DFT results

r2SCAN+rVV10 gives MgGa2GeO6 [R3] a theoretical band-gap energy of 3.79 eV.
r2SCAN predicts that CaEu2BN3 [P4/mmm] has a magnetic moment of 2.00 μ_B/atom.
HSE06 predicts that PbMgGe2O6 [C2/c] has a theoretical minimum direct energy gap of 4.63 eV.
PBE gives ThGa [Pnma] a magnetic moment of 0.00 μ_B/atom.
GFN1-xTB (tight binding) predicts that a two-dimensional (2D) nanosheet of MoSSe (biaxially strained in plane by +1.5%) (remark: without LO-TO splitting) has a highest optical phonon frequency at Γ of 366 1/cm.
PBE gives Ce2B7C [Pmc21] a crystallographic density Dx of 6.03 g cm⁻³, an E_hull (compound itself excluded from the hull) of 23 meV/atom, a cohesion energy of 6.59 eV/atom and an electronic density of states at the Fermi level N(EF) of 0.76 per eV per atom.
r2SCAN gives Sc3Hf6Os3PtSi [P63/mmc] a volume per atom of 19.2 Å³ per atom.
LDA predicts that L12 TiPd3 (remark: without LO-TO splitting) has a highest optical phonon frequency at Γ of 226 1/cm.
HSE06 gives Tm2PtO2Se2Cl2 [P-3m1] (remark: 4f levels left out) a theoretical minimum direct energy gap of 2.23 eV.
r2SCAN gives CrB-type ThPt a current spin polarization P (majority minus minority) of 0.0 %, a lowest plasma frequency ωp along any direction of 4.64 eV, a maximum plasma frequency over all directions of 5.28 eV, a resistivity–mean free path product of 12.8 10⁻¹⁶ Ω m², a ρ0λ along the optimal transport axis of 11.8 10⁻¹⁶ Ω m² and a ρλ along the worst axis of 15.2 10⁻¹⁶ Ω m².
evGW0 from r2SCAN gives Li7VN4 [P42/nmc] an Eg^dir (evGW₀) of 4.29 eV.
HSE06 gives LiBeCl3 [C2] a theoretical minimum direct energy gap of 7.68 eV.
PBE gives Na9(N3)I8 [P-31m] a crystallographic density Dx of 3.36 g cm⁻³, an E_hull (compound itself excluded from the hull) of 17 meV/atom and a cohesion energy of 2.83 eV/atom.
HSE06 predicts that Li2PdH6 [Fm-3m] has a theoretical minimum direct energy gap of 4.83 eV.
HSE06 predicts that Al5Hf3O9N3 [I213] has a magnetic moment of 0.00 μ_B/atom.
PBEsol gives BaCu2Se2 [I4/mmm] (ε_biax = -0.5% in the (001) plane) a wavenumber of the lowest-lying optical phonon at the Brillouin zone centre (negative if imaginary) of 55.38 1/cm.
r2SCAN+rVV10 gives Hg3ReO6 [P-1] a bulk modulus B of 34 GPa.
self-consistent phonons (a learned potential corrected by r2SCAN, on DFT's structure as the potential relaxed it when warm) gives Ca3SiO [R-3m] (temperature: 300) a static ω_min in the supercell (SCPH, r2SCAN-corrected ML potential, T = 300 K) of -11 1/cm, a static frequency of the softest cell-doubling mode at 300 K (SCPH, r2SCAN-corrected potential) of -11 1/cm, a lowest static optical phonon frequency at Γ (SCPH, r²SCAN-corrected potential, 300 K) of 43 1/cm, a lowest optical ω_static(Γ), if polar (SCPH, 300 K, r2SCAN-corrected MLP) of 43 1/cm, an anharmonicity measure σ at 300 K from SCPH with an r2SCAN-corrected potential of 0.24 and a SCPH atomic volume at 300 K using an r2SCAN-corrected potential of 21.30 Å³ per atom. Experimentally, Ca3SiO (Pnma) has a volume of 20.98 Å³/atom (diffraction).
r2SCAN gives SnTa2O6 [C2/c] a crystallographic density Dx of 8.19 g cm⁻³, an E_hull (compound itself excluded from the hull) of -31 meV/atom and a cohesion energy of 6.73 eV/atom.
PBEsol predicts that KZnSb [P-6m2] (ε_biax = +4.5% in the (0001) plane) has a theoretical band-gap energy of 0.00 eV.
r2SCAN gives Co2SeCl2 [I-4m2] a current spin polarization P (maximized over direction) of 0.0 %, a maximum altermagnetic splitting ΔE_max of 0.00 eV, an average altermagnetic (AM) splitting of opposite-spin bands of 0.000 eV and an energy by which the lowest altermagnetic ordering is favored over its best non-AM competitor of -27.0 meV per magnetic atom.
r2SCAN+rVV10, from the optical spectrum predicts that Zr2Ir [I4/mcm] has a Drude plasma frequency of 3.46 eV.
r2SCAN gives Cu2InAlO4 [C2/c] a volume per atom of 11.7 Å³ per atom.
r2SCAN+U predicts that KCoCl3 [Pm-3m] has a theoretical band-gap energy of 3.18 eV.
r2SCAN predicts that NaScS2 [R-3m] has an ε_elec from r2SCAN of 5.46.
PBE gives AlB2-type YB2 [P6/mmm] a volume per atom of 12.1 Å³ per atom. When it is measured, the volume is 11.98 Å³/atom (diffraction).
PBEsol, with the gap widened to HSE06's gives KLiTe [P-6m2] (carriers: holes) an electronic dielectric constant with a scissor shift to the HSE06 band gap of 3.9 and a static dielectric constant ε0 with a scissor correction to the HSE06 gap of 8.0.
r2SCAN+rVV10 gives Na2CaBi2O5 [P1] a crystallographic density Dx of 6.64 g cm⁻³, an E_hull (compound itself excluded from the hull) of 30 meV/atom and a cohesion energy of 4.23 eV/atom.
r2SCAN+rVV10 with independent particles and HSE06's gap, where absorption reaches 1 per μm predicts that Rb2CuP [Cmcm] (gap: HSE06, wavelength: 589, thickness: 500) has an E(α = 1 μm⁻¹) of 2.39 eV.
PBEsol gives iridium a single-crystal elastic constant C44 of 285.6 GPa, a νH of 0.243, a longitudinal wave velocity of the polycrystalline aggregate of 5.619 km s⁻¹, a speed of sound (shear waves, polycrystal) of 3.275 km s⁻¹ and a Debye temperature from elastic constants of 448.0 K. In the lab, it shows a C44 of 268.82 GPa (single crystal, 298 K), a Poisson's ratio of 0.25 (polycrystal, 298 K), a longitudinal speed of sound of 5285 m/s (polycrystal, 293 K), a transverse speed of sound of 3042 m/s (polycrystal, 293 K) and a Debye temperature of 420 K (cubic).
HSE06 gives lithium orthoniobate [P21/m] a theoretical minimum direct energy gap of 4.99 eV.
r2SCAN predicts that CrFe2Pt [P4/mmm] has a crystallographic density Dx of 11.31 g cm⁻³, an E_hull (compound itself excluded from the hull) of 22 meV/atom, a cohesion energy of 4.84 eV/atom and an electronic density of states at the Fermi level N(EF) of 0.36 per eV per atom.